Simulation summary

Q: What does LDA give for rock-salt europium telluride?
A: The elastic constant C33 is 125 GPa, the elastic constant C44 is 17.0 GPa and the elastic constant C66 is 17.0 GPa.
Measurements on it find a C44 of 16.3 GPa (single crystal, 77.6 K, ultrasonic velocities).

Q: What does HSE06 give for the lead bismuth sulfide PbBi2S4 [Pnma, orthorhombic] (remark: it relaxed far from the starting structure)?
A: The elastic constant C33 is 76.0 GPa, the elastic constant C44 is 29.0 GPa and the elastic constant C66 is 10.1 GPa.

Q: What does LDA give for CsCl-type TiFe?
A: The elastic constant C33 is 442 GPa, the elastic constant C44 is 75.3 GPa and the elastic constant C66 is 75.3 GPa.
When it is measured, the C44 is 74.9 GPa (B2 (CsCl type), ultrasonic resonance and velocity).

Q: What does LDA give for the lithium strontium silver oxide LiSr2AgO4 [P4/mmm, tetragonal]?
A: The elastic constant C33 is 180.3 GPa, the elastic constant C44 is 45.61 GPa, the Poisson's ratio (Hill average) is 0.272, the longitudinal speed of sound in a polycrystal is 5.726 km/s, the transverse speed of sound in a polycrystal is 3.206 km/s and the elastic Debye temperature is 449.9 K.

Task: estimate the vdW-DF-cx result for BaZnF4 [Cmc21].
Answer: elastic constant C33 76.9 GPa, elastic constant C44 17.2 GPa and elastic constant C66 28.6 GPa

Q: What does PBEsol give for Cs2Mg2Si2O7 [P-31m, trigonal]?
A: The elastic constant C33 is 254.7 GPa, the elastic constant C44 is 51.72 GPa, the Poisson's ratio (Hill average) is 0.275, the longitudinal speed of sound in a polycrystal is 6.257 km/s, the transverse speed of sound in a polycrystal is 3.485 km/s and the elastic Debye temperature is 493.8 K.

Q: What does r2SCAN give for the magnesium aluminum tantalum oxide Mg2AlTaO6 [R3, rhombohedral] (in the unit cell of Mg2ScTaO6)?
A: The elastic constant C33 is 241.8 GPa, the elastic constant C44 is 51.82 GPa, the Poisson's ratio (Hill average) is 0.268, the longitudinal speed of sound in a polycrystal is 6.237 km/s, the transverse speed of sound in a polycrystal is 3.511 km/s and the elastic Debye temperature is 523.2 K.

Q: What does PBEsol give for the yttrium scandium rhodium silicide Y3Sc3RhSi2 [P-62m, hexagonal]?
A: The elastic constant C33 is 121.9 GPa, the elastic constant C44 is 62.78 GPa, the Poisson's ratio (Hill average) is 0.276, the longitudinal speed of sound in a polycrystal is 5.483 km/s, the transverse speed of sound in a polycrystal is 3.048 km/s and the elastic Debye temperature is 362.0 K.

Q: What does PBEsol give for the aluminum indium tungsten oxide AlInW2O8 [P-3m1, trigonal]?
A: The elastic constant C33 is 36.00 GPa, the elastic constant C44 is 19.35 GPa, the Poisson's ratio (Hill average) is 0.252, the longitudinal speed of sound in a polycrystal is 3.794 km/s, the transverse speed of sound in a polycrystal is 2.184 km/s and the elastic Debye temperature is 285.2 K.

Q: What does r2SCAN give for tellurobismuthite (bismuth telluride)?
A: The elastic constant C33 is 13.9 GPa, the elastic constant C44 is 7.1 GPa and the elastic constant C66 is 21.8 GPa.
In the lab, it shows a C33 of 47.7 GPa (280 K, ultrasound), a C44 of 27.38 GPa (single crystal, 300 K) and a C66 of 23.35 GPa (single crystal, 300 K, sound velocity).

Q: What does revPBE give for rhombohedral antimony [R-3m, rhombohedral]?
A: The elastic constant C33 is 25.3 GPa, the elastic constant C44 is 22.0 GPa and the elastic constant C66 is 29.9 GPa.
In experiments on it, the C33 is 45 GPa (single crystal, 295 K), the C44 is 39.3 GPa (single crystal, 295 K) and the C66 is 34.2 GPa (single crystal, ultrasonic pulse echo).

Q: What does PBEsol give for Al6Sn5 intermetallic [R-3c, rhombohedral]?
A: The elastic constant C33 is 121.0 GPa, the elastic constant C44 is 27.65 GPa, the Poisson's ratio (Hill average) is 0.265, the longitudinal speed of sound in a polycrystal is 4.573 km/s, the transverse speed of sound in a polycrystal is 2.585 km/s and the elastic Debye temperature is 294.0 K.